Simulation summary

compound  space group  system  functional  remark  result  lab value
Tl2HgPuCl6  R3, rhombohedral  -  r2SCAN+U  -  E_VBM − E_VBM(opposite spin) 0.03 eV; opposite-spin conduction band edge above the CBM 1.08 eV  -
aragonite CaCO3  Pnma  -  HSE06 hybrid DFT  -  volume 11 Å3/atom  volume 11.35 Å³/atom (diffraction)
CuIn3P2S2  P-4m2, tetragonal  -  SevenNet-l3i5 (machine-learned potential)  -  volume 24 Å3/atom  -
K2BaHgSb2  Pmc21, orthorhombic  -  r2SCAN+rVV10  -  shear modulus 12 GPa; E 32 GPa  -
CsRb2Au3Sb2  R-3m  -  r2SCAN+rVV10  -  c_v at 298 K 0.173 J g⁻¹ K⁻¹  -
Pd3Cu  Pm-3m  (311) surface, 11.5 Å film  HISS  -  theoretical E_g 0.0 eV  -
La6WO12  R-3, rhombohedral  neutral La vacancy, under lanthanum-rich conditions  r2SCAN meta-GGA  -  unrelaxed E_form 15.01 eV; ΔM_net 1 Bohr magnetons  -
ζ-Fe2N-type tungsten hemicarbide  -  -  r2SCAN meta-GGA  -  mean linear CTE at 300 K 5.1 ppm/K; average linear thermal expansion coefficient between 300 and 1000 K 5.8 ppm/K; mean linear CTE at 300 K (full QHA) 5.2 ppm/K; average Gruneisen parameter at 300 K 1.97; rate of pressure rise with temperature at constant volume at 300 K 5.3 MPa/K; zero-point volume expansion 0.39 % of volume  linear thermal expansion coefficient 5.8 10⁻⁶/K (orthorhombic)
BaZn2GeAl  I4mm, tetragonal  -  HSE06 hybrid DFT  -  theoretical E_g 0.0 eV  -
KNpB12  Fm-3m, cubic  -  r2SCAN meta-GGA  -  closest B–B contact distance 1.68 Å; K–B nearest-neighbor distance 3.06 Å; Np–B nearest-neighbor distance 3.06 Å  -
LaPd2P2  I4/mmm, tetragonal  -  r2SCAN meta-GGA  -  ρ × λ (worst axis) 19.3 ×10⁻¹⁶ Ω m²  -
Er2FeIr3 (10-11) surface  P63/mmc, hexagonal  -  r2SCAN meta-GGA  -  surface energy 2.0 J/m2  -
melt-quenched amorphous Al0.71Ti0.29O1.645  -  -  r2SCAN+rVV10  a learned potential made the glass  average Born dynamical charge of aluminum 2.99 e; average Born dynamical charge of oxygen -2.06 e; average Born dynamical charge of titanium 4.39 e  -
Mg3CdTe4  P-43m, cubic  Ni substitutional on Mg  r2SCAN+rVV10 with HSE06 band edges  -  (+/0) defect level above the top of the valence band 0.36 eV; donor ionization energy (+/0) 2.39 eV; acceptor ionization energy (0/−) 1.82 eV; (0/−) defect level below the bottom of the conduction band 0.94 eV  -
LaYNiPt  Amm2, orthorhombic  -  r2SCAN meta-GGA  -  Re ε_r at 633 nm wavelength -0.91; imaginary part of the relative permittivity at 633 nm 18  -
SrCa2Sn3Te6  C2/m, monoclinic  -  r2SCAN+rVV10  -  elastic constant C46 -8.2 GPa  -